When GeSi3 in P-4m2 is calculated with GGA-PBEsol, the volume per atom is 20.6 Å^3/atom.

When wurtzite beryllia in P6₃mc is calculated with GGA-PBE, the volume per atom is 7.0 Å^3/atom. As measured, it has a volume of 6.90 Å³/atom (diffraction).

When triclinic SrPb₂(PF₆)F₅ in P1 is calculated with DFT-LDA, the volume per atom is 15.1 Å^3/atom.

We ran r²SCAN on NaRh2B2 in Fddd and found that its ρ is 5.97 g/cm^3, its formation energy ΔEcp relative to the most competing phases is 17 meV per atom, its E_coh per atom is 5.20 eV atom⁻¹ and its D(EF) is 0.24 per eV per atom.